DFT results

We ran GGA-PBEsol on TiNiGe [P-62m] (keeping the TiPdGe lattice) and found that its computed electronic band gap is 0.0 eV.
When Sc5Mg6Zr [Cmmm] is calculated with r²SCAN, the computed electronic band gap is 0.0 eV.
We ran GGA-PBEsol on cubic Hf3N4 [I-43d] (+2.4% uniaxial strain along [111], other dimensions held) and found that its computed electronic band gap is 1.0 eV. In experiments on unstrained Hf3N4 (I-43d), the band gap is 1.8 eV (at an unstated temperature, by x-ray absorption and emission).
When Ca4PdPt [C2/c] is calculated with r²SCAN, the computed electronic band gap is 0.0 eV.
We ran HSE on Y6P2TeSe3 [C2/m] and found that its computed electronic band gap is 0.0 eV.
We ran r²SCAN on NiGe (nickel monogermanide) [Cmcm] and found that its computed electronic band gap is 0.0 eV.
When Mg2RhSi2 [C2/m] is calculated with HSE, the computed electronic band gap is 0.0 eV.
When Ca2ZrTiSi2O10 [P-1] is calculated with HSE, the computed electronic band gap is 5.0 eV.
When PbHgZn2Te2Se2 [P1] is calculated with HSE, the computed electronic band gap is 1.3 eV.
When Fr5Br2Cl3 [C2/m] is calculated with r²SCAN+rVV10, the computed electronic band gap is 4.5 eV.
When brannerite-type CdV2O6 [C2/m] is calculated with GW (G₀W₀@PBEsol), the computed electronic band gap is 3.8 eV.
When a (100)-oriented surface of Cd3Zn2Se2Te3 [Imm2] (d_slab = 4.3 Å) is calculated with optB88-vdW, the computed electronic band gap is 1.7 eV.
We ran r²SCAN on Fe4Ni15Si [P4/mmm] and found that its computed electronic band gap is 0.0 eV.
When YCuSe2 [C2/m] is calculated with r²SCAN, the computed electronic band gap is 1.4 eV.
When AuRhGeS4 [Imma] is calculated with LC-ωPBE, the computed electronic band gap is 5.6 eV.
When HgBeTe2 [I-42d] is calculated with HSE, the computed electronic band gap is 1.9 eV.